{"compound": "chalcopyrite silver aluminum telluride", "method": "HSEsol", "average volume per atom [Å3/atom]": 30, "experimental value": "volume 29.31 Å³/atom (diffraction)"}
{"compound": "ScAlN2", "space_group": "Pmc2_1, orthorhombic", "system": "+0.75% uniaxial strain along [010]", "method": "DFT-PBEsol", "average volume per atom [Å3/atom]": 12}
{"compound": "MnGeF4", "space_group": "Pmn21", "method": "r2SCAN+U", "average volume per atom [Å3/atom]": 15}
{"compound": "CuMg(OH)4", "space_group": "P-1", "method": "r2SCAN+U+rVV10", "average volume per atom [Å3/atom]": 9}
{"compound": "KAgHfCl6", "space_group": "P-31c, trigonal", "method": "r2SCAN+rVV10", "average volume per atom [Å3/atom]": 29}
{"compound": "manganese hexafluorotitanate", "space_group": "P-1, triclinic", "method": "PET-OMat-S (machine-learned potential)", "average volume per atom [Å3/atom]": 16}
{"compound": "CoZn", "space_group": "Pmmn, orthorhombic", "method": "DFT-r2SCAN", "remark": "doubtful", "average volume per atom [Å3/atom]": 12}
{"compound": "SrRuAs", "space_group": "P4/nmm, tetragonal", "method": "optB88-vdW", "average volume per atom [Å3/atom]": 25}
{"compound": "NiZnTe", "space_group": "F-43m, cubic", "method": "DFT-PBEsol", "average volume per atom [Å3/atom]": 17}
{"compound": "Ta3HgP2S2", "space_group": "P-6m2, hexagonal", "method": "DFT-r2SCAN", "average volume per atom [Å3/atom]": 19}
{"compound": "CaIrB", "space_group": "Cmce, orthorhombic", "method": "DFT-r2SCAN", "average volume per atom [Å3/atom]": 18}
{"compound": "Pd9CdIn2", "space_group": "P-3m1, trigonal", "method": "PET-MAD-S 1.6 (machine-learned potential)", "average volume per atom [Å3/atom]": 16}
{"compound": "RaSn2O2(OH)2", "space_group": "P2_1/m, monoclinic", "method": "r2SCAN+rVV10", "average volume per atom [Å3/atom]": 17}
{"compound": "monoclinic copper germanium sulfide", "method": "DFT-HSE06", "average volume per atom [Å3/atom]": 19}
{"compound": "LaHCl2", "space_group": "P6_3/mmc, hexagonal", "method": "r2SCAN+rVV10", "average volume per atom [Å3/atom]": 23}
{"compound": "CdZn2S3", "space_group": "Cmc2_1, orthorhombic", "method": "DFT-PBEsol", "average volume per atom [Å3/atom]": 21}